We ran r²SCAN+rVV10 on Tl3PbCe3Se8 in R-3m and found that its density of states at the Fermi level with spin-orbit coupling is 0.79 per eV per atom. When orthorhombic perovskite SmScO3 is calculated with HSE06 hybrid DFT, the rigidity modulus μ of the isotropic aggregate is 90.3 GPa, the polycrystalline Young's modulus E is 231 GPa, the polycrystalline Poisson's ratio ν is 0.282, the single-crystal elastic constant C11 is 318 GPa, the single-crystal elastic constant C12 is 121 GPa and the single-crystal elastic constant C13 is 129 GPa. We ran r2SCAN meta-GGA on YRhAl in P-62m and found that its Vzz(Y) is -3.60 ×10²¹ V/m², its asymmetry parameter η of the Y EFG tensor is 0.92, its Vzz(Al) is 1.06 ×10²¹ V/m², its asymmetry parameter η of the Al EFG tensor is 0.11, its Al quadrupolar coupling constant CQ (absolute value) is 3.75 MHz and its Al NQR frequency ν_NQR (highest line) is 1.12 MHz. When holes in WAlB in Cmcm is calculated with HSE06 + spin-orbit coupling, the Seebeck coefficient S at room temperature and doping concentration 1e+18 cm⁻³ is -16 uV/K, the Seebeck coefficient S at room temperature and doping concentration 1e+19 cm⁻³ is -16 uV/K, the Seebeck coefficient S at room temperature and doping concentration 1e+20 cm⁻³ is -15 uV/K and the Seebeck coefficient S at room temperature and doping concentration 1e+21 cm⁻³ is -9 uV/K. When La5Cu5O13 in P4/m is calculated with r2SCAN meta-GGA, the average Bader charge of La is 2.14 e, the average Bader charge of Cu is 1.13 e and the average Bader charge of O is -1.26 e. When CrMnCoSi in F-43m is calculated with PBEsol+DMFT, the maximum long-time d-shell magnetic moment in the paramagnetic phase is 2.336 μ_B and the largest equal-time local magnetic moment of any d shell is 2.790 μ_B. We ran DFT (PBEsol) on MgK2SiTeSe3 in Cm and found that its V/N is 27.4 Å³/atom. When Sc2WN4 in Fddd is calculated with r2SCAN meta-GGA, the volumetric mass density is 6.05 g cm⁻³ and the E_coh per atom is 6.36 eV per atom. When La2Pt3Ge4Si in P-4m2 is calculated with r2SCAN meta-GGA, the NN Pt–Ge separation is 2.47 angstrom, the NN Ge–Si separation is 2.57 angstrom and the NN La–Ge separation is 3.33 angstrom. When 6R-CaGe2 in R-3m is calculated with r2SCAN meta-GGA, the Re εr at 633 nm wavelength is 20 and the imaginary part of the dielectric function at 633 nm is 13. We ran r2SCAN meta-GGA on Pt5PdCu6 in P2/m and found that its V/N is 13.4 Å³/atom. When In2Po3 in Imm2 is calculated with r²SCAN+rVV10, the ε2 at 0.5 eV excluding the intraband (Drude) term is 2.3, the ε2 at 0.75 eV excluding the intraband (Drude) term is 3.1, the ε2 at 1 eV excluding the intraband (Drude) term is 4.5, the ε2 at 1.25 eV excluding the intraband (Drude) term is 6.1, the ε2 at 1.5 eV excluding the intraband (Drude) term is 7.2 and the ε2 at 2 eV excluding the intraband (Drude) term is 11. We ran r²SCAN+rVV10 on Cs2Ag2ThS4 in C2/m and found that its V/N is 27.6 Å³/atom. When CaGeO3 perovskite in Pnma is calculated with MS2, the rigidity modulus μ of the isotropic aggregate is 110 GPa, the polycrystalline Young's modulus E is 276 GPa, the polycrystalline Poisson's ratio ν is 0.256, the single-crystal elastic constant C11 is 320 GPa, the single-crystal elastic constant C12 is 120 GPa and the single-crystal elastic constant C13 is 107 GPa. Experiment gives it a shear modulus of 109 GPa (perovskite, isotropic aggregate value). We ran r²SCAN + spin-orbit coupling on Sn3TeSeS in P21/m (remark: The undoped crystal's own electrons and holes change the coefficient by 10 μV/K or more up to 10¹⁹ per cm³ at 600 K and up to 10¹⁹ at 900 K, and the second set's often at heavier doping and lower temperature too. Those values, of which some even have their sign reversed, hang on the gap, and on giving electrons and holes the same relaxation time. r2SCAN usually makes a gap too narrow. HSE06 gives these bands a gap of 0.54 eV) and found that its 300 K undoped thermopower along the axis of third-highest σ is -603 uV/K, its 600 K undoped thermopower along the axis of third-highest σ is -338 uV/K and its 900 K undoped thermopower along the axis of third-highest σ is -265 uV/K. We ran r2SCAN meta-GGA on SrTiInSi2 in P21/m and found that its volumetric mass density is 4.74 g cm⁻³, its ΔE vs. competing phases is 75 meV atom⁻¹, its E_coh per atom is 4.20 eV per atom and its density of states at the Fermi energy is 0.28 per eV per atom. When NbGe in P212121 is calculated with r2SCAN meta-GGA, the Re εr at 633 nm wavelength is 3.5 and the imaginary part of the dielectric function at 633 nm is 23. When a random solid solution of Cu0.75Ag1.25ZnSiS4 in Pc is calculated with HSE06 hybrid DFT, the calculated Eg^SOC is 2.91 eV. We ran r2SCAN meta-GGA on Zr4Cr4Si7 in I4/mmm and found that its magnetization M is 0.00 μ_B/atom. When BeSe in P4/nmm (+0.5% [100] uniaxial strain) is calculated with GFN1-xTB (tight binding) (remark: without LO-TO splitting), the highest phonon wavenumber at q = 0 (without LO–TO splitting) is 501 cm⁻¹. As measured, BeSe (F-43m) has a highest zone-centre phonon of 501 cm⁻¹ (film, Raman scattering). We ran r²SCAN+U on YCrTaO6 in P-31c and found that its hole effective mass in the ab plane is 9.3 m_0 and its hole mass parallel to the c-axis is 8.9 m_0. We ran HSE06 hybrid DFT on ZnBe2Se3(33-1) surface in Cc (top layer Se, then ZnBe2Se2, from the bulk band edges) and found that its conduction band minimum below the vacuum level is 2.87 eV. We ran r²SCAN+SOC on CsKMnF2Cl4 in I-4m2 and found that its magnetization M is 0.33 μ_B/atom. We ran HSE06 hybrid DFT on a Nb-for-Zr substitution (Nb_Zr) in Zr5Ti7O24 in Pc (position 2a, x/a = 0, y/b = 0.08, z/c = 0) and found that its charge-state transition level (1+/0) referenced to the VBM is 4.01 eV and its donor ionization energy (1+/0) is 0.83 eV. We ran r2SCAN meta-GGA on a Cl-for-O substitution (Cl_O) in Y40O60 glass (site-averaged, EF − E_VBM = 0, reservoirs: Cl2 molecules and O2 molecules) (remark: the same calculation in HSE06 failed its lab check; a learned potential made the glass) and found that its E_f (q = +1) is -0.14 eV, its E_f (q = 0) is 3.63 eV and its E_f (q = -1) is 7.47 eV. When Ge22Sb22Te32Se24 glass is calculated with r²SCAN+rVV10 (remark: a learned potential made the glass), the specific mass is 5.30 g cm⁻³. We ran r²SCAN + spin-orbit coupling on electrons in ErBi2O4Cl in P4/mmm and found that its Seebeck coefficient S at T = 900 K and doping concentration 1e+18 cm⁻³ is -492 uV/K, its Seebeck coefficient S at T = 900 K and doping concentration 1e+19 cm⁻³ is -297 uV/K and its Seebeck coefficient S at T = 900 K and doping concentration 1e+20 cm⁻³ is -126 uV/K. We ran r²SCAN+rVV10 on Tl5ScS4 in C2/m and found that its average Bader charge of Tl is 0.51 e, its average Bader charge of Sc is 1.88 e and its average Bader charge of S is -1.11 e. We ran r2SCAN meta-GGA on Ti5Sn3B in P63/mcm and found that its unscreened Drude ħω_p is 2.63 eV, its minimum principal-axis bare plasma energy ħω_p,min is 1.79 eV, its lowest volume plasmon energy Ep is 16.66 eV, its localised surface plasmon Q factor (−ε1/ε2) for 633 nm light is 0.01, its percentage of solar radiation absorbed by an opaque slab is 48 % and its fraction of daylight transmitted by a 10-nm-thick film is 26 %. When tetragonal ZrO2 is calculated with r2SCAN meta-GGA, the average Bader charge of Zr is 2.70 e and the average Bader charge of O is -1.35 e. We ran r2SCAN meta-GGA on GdAcV2O8 in I-4m2 and found that its fully spin-polarised energy range at the top of the valence band is 0.02 eV and its energy of the other spin channel's band edge above the conduction band minimum is 0.07 eV. We ran r²SCAN+rVV10 on Ag6TaVSe8 in P-4m2 and found that its ΔEf is -0.38 eV per atom.